Formula  Symmetry  Case  Method  ΔHf [eV per atom]  expt.
TiWAlC  P63mc  -  WC  -0.54  -
wolframite TaInO4  -  -  r2SCAN+rVV10  -2.68  -
half-Heusler CoMnSb  F-43m, #216  -  GGA-PBE  -0.07  -
CsSiBr3  R3m, #160  -  r²SCAN  -1.13  -
ZnPbS2  Pnma, #62  -  r²SCAN  -0.76  -
PdMgLa5Si3  Imm2, #44  no spin  r²SCAN  -0.67  -
CoFe5Mn4  P4mm, #99  -  r²SCAN  -0.03  -
In2Li3  R-3m, #166  -  SevenNet-0 (machine-learned potential)  -0.29  formation enthalpy = -130.5 kJ/mol, or -0.2705 eV/atom (298 K, solution calorimetry in liquid tin)
MgLaSiAs  P-3m1, #164  -  GGA-PBEsol  -0.89  -
Zn4Mn4LiGe4  Imm2, #44  -  r²SCAN  -0.07  -
CaO6  Ccce, #68  -  r²SCAN  -0.70  -
AlSbO3  P-31c, #163  -  r2SCAN+rVV10  -2.41  -
GaCo4Fe2As  P4/mmm, #123  -  r²SCAN  -0.19  -
Cd3K7Rb3O8  Cm, #8  -  r²SCAN  -1.20  -
AlY  Pm-3m, #221  -  r²SCAN  -0.44  -
PtIr2NdB2  Cmmm, #65  -  r2SCAN+rVV10  -0.70  -